1. ZnIn<sub>3</sub>AsSe<sub>4</sub> [P1], Ar<sub>i</sub> (q = 0), pure-element reservoirs, 36-atom supercell: r²SCAN formation energy 2.41 eV
2. C<sub>10</sub>H<sub>13</sub>Cl<sub>2</sub>NO<sub>4</sub> [P-1]: r²SCAN+rVV10 ΔH<sub>f</sub> -0.37 eV/atom
3. CsSmO2 [P63/mmc], at 300 K: r²SCAN third- to second-order force ratio F<sub>3</sub>/F<sub>2</sub> in percent at classical thermal displacements 19, four-phonon percentage of the total scattering rate of heat-carrying phonons 11, Wigner coherence term as a percentage of total κ<sub>L</sub> 3
4. Cd<sub>4</sub>Te<sub>2</sub>SeS [I-42m], F<sub>S</sub>, at the allowed chemical potentials that minimize its formation energy: r²SCAN+rVV10 with HSE06 band edges ΔE<sub>f</sub>(q = +1) with the Fermi energy at the VBM 0.03 eV, ΔE<sub>f</sub>(q = -1) with the Fermi energy at the VBM 2.47 eV
5. MnRh<sub>2</sub>Pt [P4/mmm]: r²SCAN 3d-projected electron count per Mn site in the occupied bands 5.5, E<sub>F</sub>-referenced center of mass of the occupied Mn 3d partial DOS -2.82 eV, 4d-projected electron count per Rh site in the occupied bands 8.3, E<sub>F</sub>-referenced center of mass of the occupied Rh 4d partial DOS -2.65 eV, 5d-projected electron count per Pt site in the occupied bands 8.9, E<sub>F</sub>-referenced center of mass of the occupied Pt 5d partial DOS -3.80 eV
6. CsS<sub>3</sub> [P-1], holes: HSE06+SOC Seebeck coefficient α for a doping density of 1e+18/cm³ at 600 K 686 μV K⁻¹, Seebeck coefficient α for a doping density of 1e+19/cm³ at 600 K 487 μV K⁻¹, Seebeck coefficient α for a doping density of 1e+20/cm³ at 600 K 289 μV K⁻¹, Seebeck coefficient α for a doping density of 1e+21/cm³ at 600 K 93 μV K⁻¹
7. Sc<sub>2</sub>IrZn [P4/mmm]: r²SCAN absolute value of the nuclear quadrupole coupling constant of zinc 6.43 MHz, Zn NQR frequency ν<sub>NQR</sub> (highest line) 1.93 MHz
8. Ti<sub>5</sub>NbSb<sub>2</sub> [P-4m2], (110) face, outermost layer 2 Ti, subsurface TiNb: r²SCAN workfunction 3.42 eV
9. CsCuCrF<sub>6</sub> [Imma]: r²SCAN+U shifted to the HSE06 gap zero-frequency electronic refractive index 1.51, electronic part of the relative permittivity (ε<sub>el</sub>) 2.28, RI at 589 nm 1.52, long-wavelength Δn 0.049, birefringence at 589 nm 0.054, Abbe number 62
10. tetragonal Cu<sub>2</sub>WS<sub>4</sub> (001)/orthorhombic BaNb<sub>2</sub>O<sub>6</sub> (021) heterointerface: r²SCAN+rVV10 with HSE06 band edges VBM of Cu<sub>2</sub>WS<sub>4</sub> relative to BaNb<sub>2</sub>O<sub>6</sub> 1.01 eV, CBM of Cu<sub>2</sub>WS<sub>4</sub> relative to BaNb<sub>2</sub>O<sub>6</sub> -1.03 eV
11. Ag<sub>4</sub>NiIn<sub>3</sub> [P2/m], (100)-plane biaxial strain: +2%: r²SCAN length of lattice vector a 4.624 Å, length of lattice vector b 3.453 Å, lattice parameter c 9.588 Å, mass density 9.184 g/cc, average distance from each atom to its closest neighbor 2.777 Å, minimum first-shell distance around Ag 2.869 Å
12. Sr<sub>3</sub>GaP<sub>3</sub> [Cmce]: HSE06+SOC intrinsic Seebeck coefficient at 900 K with DOS scattering -653 μV K⁻¹
13. petedunnite (CaZnSi<sub>2</sub>O<sub>6</sub>) [C2/c], V<sub>O</sub> (q = 0), 8f site at (0.14, 0.25, 0.68), O-rich conditions: r²SCAN E<sub>f</sub> (unrelaxed) 6.04 eV, change in total magnetization 0.0 μ_B
14. YGaTe<sub>3</sub> [Ama2]: r²SCAN+SOC (remark: The undoped crystal's own electrons and holes change the coefficient by 10 μV/K or more up to 10¹⁸ per cm³ at 600 K and up to 10¹⁹ at 900 K, and the second set's often at heavier doping and lower temperature too. Those values hang on the gap, and on giving electrons and holes the same relaxation time. r2SCAN usually makes a gap too narrow. HSE06 gives these bands a gap of 0.84 eV) Seebeck tensor component S<sub>aa</sub> at 600 K without doping -47 μV K⁻¹, Seebeck tensor component S<sub>aa</sub> at 900 K without doping -48 μV K⁻¹, thermoelectric power of the undoped crystal parallel to the b axis at 300 K -371 μV K⁻¹, thermoelectric power of the undoped crystal parallel to the b axis at 600 K -296 μV K⁻¹, thermoelectric power of the undoped crystal parallel to the b axis at 900 K -230 μV K⁻¹
15. lanthanum orthotellurate [P2<sub>1</sub>2<sub>1</sub>2<sub>1</sub>], holes: HSE06+SOC (remark: The holes are so heavy that they may hop rather than move in bands, which the calculation assumes) Seebeck coefficient α for a doping density of 1e+18/cm³ at 600 K 800 μV K⁻¹, Seebeck coefficient α for a doping density of 1e+19/cm³ at 600 K 602 μV K⁻¹, Seebeck coefficient α for a doping density of 1e+20/cm³ at 600 K 403 μV K⁻¹, Seebeck coefficient α for a doping density of 1e+21/cm³ at 600 K 202 μV K⁻¹
16. amorphous Zr<sub>0.43</sub>Si<sub>0.29</sub>Y<sub>0.28</sub>O<sub>x</sub>: r²SCAN+rVV10 (remark: a learned potential made the glass) minimum thermal conductivity κ<sub>min</sub> at 300 K from the Cahill model 1.0 W/mK, high-T Cahill-Watson-Pohl minimum thermal conductivity 1.2 W/mK, P-wave velocity V<sub>P</sub> 5.84 km/s, v<sub>T</sub> 3.07 km/s
17. K2ReI6 [P21/c]: r²SCAN+rVV10 shifted to the HSE06 gap zero-frequency electronic refractive index 2.23, electronic part of the relative permittivity (ε<sub>el</sub>) 4.98, RI at 589 nm 2.52, long-wavelength Δn 0.013, birefringence at 589 nm 0.024, threshold energy for direct absorption of 1 per micrometer 2.41 eV
18. rhombohedral dibismuth triselenide: r²SCAN+D4 bulk modulus B<sub>0</sub> 31 GPa; vs observed: bulk modulus = 32.9 GPa (powder, equation-of-state fit)
19. NbMoNiAl [F-43m]: SOGGA11 (remark: without LO-TO splitting) highest Γ-point phonon frequency 270 cm-1
20. Mg<sub>2</sub>FeRh<sub>5</sub>B<sub>2</sub> [P4/mbm]: r²SCAN maximum spin moment within an atomic sphere 3.40 μ_B, altermagnetic stabilisation energy, min E<sub>other</sub> − min E<sub>AM</sub> -30 meV per magnetic atom
21. Ba<sub>2</sub>RhZrO<sub>6</sub> [Fm-3m]: r²SCAN (remark: metallic, and in good metals electrons carry most of the heat) bulk-to-shear modulus ratio 1.83, compressional wave velocity 6.57 km/s, shear-wave speed c<sub>s</sub> 3.69 km/s, Debye sound velocity v<sub>D</sub> 4.11 km/s, Debye temp. 511 K, κ<sub>min</sub> 1.4 W/mK
22. TbHoZn<sub>2</sub>As<sub>2</sub>O<sub>2</sub> [P4mm]: r²SCAN electric field gradient V<sub>zz</sub> at Zn -0.86 ×10²¹ V/m², (V<sub>xx</sub> − V<sub>yy</sub>)/V<sub>zz</sub> at the Zn site 0.44, absolute value of the nuclear quadrupole coupling constant of zinc 2.54 MHz, Zn NQR frequency ν<sub>NQR</sub> (highest line) 0.737 MHz
23. Bi<sub>4</sub>In<sub>2</sub>S<sub>9</sub> [P-3c1], S<sub>In</sub>, at the allowed chemical potentials that minimize its formation energy: r²SCAN+rVV10 with HSE06 band edges energy of defect formation with the Fermi level at the gap centre 1.24 eV
24. InGaAlAs<sub>3</sub> [P3m1]: MGGAC directional harmonic mean hole mass ⟨1/m<sub>h</sub>*⟩⁻¹ 0.253 mₑ